| compound | symmetry | case | experiment | functional | remark | result |
|---|---|---|---|---|---|---|
| CaNp(PO4)2 | C2 | - | - | r2SCAN meta-GGA | - | conduction-band effective mass along a 13 m_e; me* along b 29 m_e |
| AlB2-type chromium diboride | P6/mmm, no. 191 | applied [1-100]–[11-20] shear of +1.5% | unstrained CrB2 (hexagonal C32 (AlB2-type), P6/mmm): ordered moment = 0.5 μB (single crystal, for Cr, neutron scattering) | r2SCAN meta-GGA | - | DOS near EF (about ±0.2 eV) 0.399 states/eV per atom; mean magnitude of the group velocity on the Fermi surface 3.215 10⁵ m/s; electron spin polarization in an energy window around EF 68.09 %; maximum local spin moment 2.075 Bohr magnetons; strain energy 1.336 meV per atom; shearing stress 3.583 GPa |
| monoclinic C8H2F4O4 | C2/m, no. 12 | P = 4.5 GPa | - | HSEsol | - | theoretical band gap 5.1 eV |
| Ba3In2As4 | C2/c | - | - | r²SCAN+rVV10 | - | effective mass of holes at 7° to the ab-plane normal 0.22 m_e; effective mass of holes at 7° to the a-axis 0.82 m_e; mh* (∥ b) 1.3 m_e |
| Ti3Mn | Immm | at 3 GPa | - | HSE06 hybrid DFT | without LO-TO splitting | highest optical phonon frequency at Γ 308 cm^-1 |
| Li5NbO5 | C2/c | - | - | r2SCAN meta-GGA | - | ΔHf -2.4 eV atom⁻¹ |
| monoclinic K2RuCl6 (potassium hexachlororuthenate(IV)) | C2/m, no. 12 | (0 0 1) surface plane, outermost layer KCl2, subsurface Cl | - | r²SCAN+rVV10 | - | surface energy σ 0.2 J/m² |
| Cr2Se3 | P-31c | +1% biaxial strain in the (0001) plane | unstrained Cr2Se3 (R-3): ordered moment = 2.6 μB (for Cr, 6.5 K, quoted from the magnetic structure study of Adachi et al.) | DFT (PBEsol) | - | DOS near EF (about ±0.4 eV) 0.354 states/eV per atom; electron spin polarization in an energy window around EF 75.82 %; maximum local spin moment 2.983 Bohr magnetons; strain energy 1.354 meV per atom; average in-plane stress (σxx + σyy)/2 (tensile > 0) 1.209 GPa |
| orthorhombic AgAu2In2 | Pmmn, no. 59 | - | - | r2SCAN meta-GGA | - | mean Bader atomic volume of silver 19.1 Å^3; mean Bader atomic volume of gold 23.1 Å^3; mean Bader atomic volume of indium 20.1 Å^3 |
| monoclinic Li2PbMg3O6 | C2/m, no. 12 | - | - | r2SCAN meta-GGA | - | mean net atomic charge of Li from Bader analysis 0.90 e; mean net atomic charge of Pb from Bader analysis 2.07 e; mean net atomic charge of Mg from Bader analysis 1.75 e; mean net atomic charge of O from Bader analysis -1.52 e |
| tetragonal BaYCuFeO5 | P4mm, no. 99 | - | - | r²SCAN+U | - | bulk modulus K 123 GPa |
| tetragonal Zn2SnSiP4 | I-4, no. 82 | neutral Vac_{Si} center, μ_Si at the Si-rich limit | - | r2SCAN meta-GGA | ends as P on Si's site beside a vacancy of P | change in total magnetic moment 0.0 Bohr magnetons |
| hexagonal SrTiSi3O9 | P-6c2, no. 188 | - | - | r2SCAN meta-GGA | - | one-dimensional rms displacement of Sr atoms at 0 K 0.047 Å; one-dimensional rms displacement of Ti atoms at 0 K 0.039 Å; one-dimensional rms displacement of Si atoms at 0 K 0.041 Å; one-dimensional rms displacement of O atoms at 0 K 0.057 Å |
| monoclinic Ca4Te2SeS | P2/m, no. 10 | - | - | r²SCAN+rVV10 | - | shear modulus 32.9 GPa; elastic modulus (E) 80.6 GPa; ν 0.22; D_calc 3.91 g/cm3; modulus of hydrostatic compression 48.8 GPa; universal anisotropic index 0.38 |
| orthorhombic Sr5(BO3)3Br | C2221, no. 20 | - | - | r2SCAN meta-GGA | - | position of the strongest Raman peak 915 cm^-1; percent of the area under the Raman spectrum due to the strongest band 19; Raman scattering efficiency S of the strongest mode 16 ×10⁻⁹ per cm per sr; Raman scattering efficiency dS/dΩ summed over all modes 85 ×10⁻⁹ per cm per sr; average electronic dielectric constant 3.00 |
| LiSr2(CN2)Br3 | Fd-3m | - | - | r2SCAN meta-GGA | - | quadrupole asymmetry parameter for carbon 0.00; electric field gradient Vzz at N 1.14 ×10²¹ V/m²; quadrupole asymmetry parameter for nitrogen 0.00; magnitude of CQ(N) 0.562 MHz; highest NQR transition frequency for N 0.422 MHz; electric field gradient Vzz at Br -3.84 ×10²¹ V/m² |
| hexagonal ThPtAl | P-62m, no. 189 | - | - | r2SCAN meta-GGA | - | C11 177 GPa; C12 75.1 GPa; C13 115 GPa; C33 224 GPa; C44 59.1 GPa |
| monoclinic Ba2BiNpO6 | C2/m, no. 12 | - | - | r2SCAN meta-GGA | - | electron effective mass in a direction tilted 23 degrees from the perpendicular to the ab plane 14 m_e; me* along b 18 m_e |
| tetragonal FeNi2PtN | P4/mmm, no. 123 | - | - | r²SCAN with spin–orbit coupling | - | spin-only saturation magnetization μ₀M_s 0.90 T |
| orthorhombic YCu4Al | Cmmm, no. 65 | - | - | r2SCAN meta-GGA | - | optical reflectivity R at 450 nm 40 %; optical reflectivity R at 550 nm 63 %; optical reflectivity R at 633 nm 74 %; optical reflectivity R at 650 nm 76 % |
| rhombohedral Y8ZnTe4Se3 | R-3m, no. 166 | - | - | r²SCAN+rVV10 | - | free-carrier plasma frequency 2.81 eV; root-mean-square Fermi velocity 4.20 ×10⁵ m/s; ρ·λ 28.1 ×10⁻¹⁶ Ω m²; minimum plasma frequency 2.33 eV; Drude plasma energy (maximum over directions) 3.02 eV; resistivity scaling figure of merit ρλ for the best axis 24.4 ×10⁻¹⁶ Ω m² |
| orthorhombic FeGa2O4 | Imma, no. 74 | start: HSE06 | - | spin-polarised G₀W₀@HSE06 (with r²SCAN+U's spin-orbit coupling added) | - | G0W0(HSE06) quasiparticle gap including SOC 1.80 eV; splitting between majority- and minority-spin CBMs (HSE06-based G0W0, SOC included) 0.00 eV; onset of unoccupied d states measured from EC (G0W0+SOC, HSE06 starting point) 2.94 eV |
| tetragonal Ba2Ca2P2S | I4/mmm, no. 139 | free holes | - | HSE06 with spin–orbit coupling | - | thermoelectric power (TEP) at 600 K with doping of 1e+18 per cubic centimetre 640 μV/K; thermoelectric power (TEP) at 600 K with doping of 1e+19 per cubic centimetre 442 μV/K; thermoelectric power (TEP) at 600 K with doping of 1e+20 per cubic centimetre 247 μV/K; thermoelectric power (TEP) at 600 K with doping of 1e+21 per cubic centimetre 86 μV/K |
| tetragonal Ag2ZnSnTe4 | I-4, no. 82 | +1.5% isotropic strain within the (001) plane | - | SOGGA | - | cell volume per atom 31 Å³ per atom |